DFT results

CsCl-type RhAl, under biaxial strain of -0.75% in the (001) plane by HSE -> calculated Eg 0.00 eV
Bi2 Fe1 Na1 O6 (R3) by HSE -> calculated Eg 1.59 eV
CoNb2S4 (Pnnm) by HSE -> calculated Eg 0.21 eV
Ge3 Ir2 Ti3(10-10) surface (P-62m), d_slab = 6.1 Å by HSE -> calculated Eg 0.00 eV
Ga1 P1 W2 (P4mm) by HSEsol -> calculated Eg 0.00 eV
Al2 Ir1 Lu1 (Cmcm) by GGA-PBEsol -> calculated Eg 0.00 eV
Po1 Se5 Tl4 (I4/m) by r2SCAN+rVV10 -> calculated Eg 0.00 eV
ordered YSn0.5Ge0.5 (Pm) by HSE -> calculated Eg 0.00 eV
Ba1 F8 O2 V2 (P-1) by GW (G₀W₀@r2SCAN) -> calculated Eg 6.67 eV
Cs1 O25 P6 Si2 Ti3 (C2/c) by HSE -> calculated Eg 1.49 eV
K2 O4 W1 (C2/m) by HSE -> calculated Eg 6.26 eV
Cl8 Np1 Pb1 Tl2 (P2/m) by HSE -> calculated Eg 2.36 eV
Bi2Fe1.5Al2.5O9 (Pbam), random-alloy phase by HSE -> calculated Eg 3.80 eV
Mo1 N6 W5 (P3m1) by HISS+SOC -> calculated Eg 0.00 eV
Cs1 F9 Hg3 (P6/mmm) by r²SCAN -> calculated Eg 0.00 eV
Si1 Zr3 (P4_2/n) by r²SCAN -> calculated Eg 0.00 eV; vs experiment: band gap = 0 eV (Ti3P type, a metal, no gap)
Ag1 Cs1 P1 Rb1 (P2_1/m) by r2SCAN+rVV10 -> calculated Eg 1.23 eV
Ca2 Fe1 Np1 O6 (P-1) by HSE -> calculated Eg 1.69 eV
S6 Tl2 Zr3 (C2/m) by HSE -> calculated Eg 0.00 eV
Na2 Se4 Sr1 Th1 (P2/m) by HSE -> calculated Eg 2.70 eV
Li2 O1 (P4_2/mnm) by HSE -> calculated Eg 5.22 eV; vs experiment: Li2 O1 (Fm-3m): band gap = 8.0 eV
Mn1 V5 (Imma) by r²SCAN -> calculated Eg 0.00 eV
Ca1 Fe1 La1 O6 V1 (P1) by HSE -> calculated Eg 2.63 eV
Mg15 Sc1 (P-6m2) by r²SCAN -> calculated Eg 0.00 eV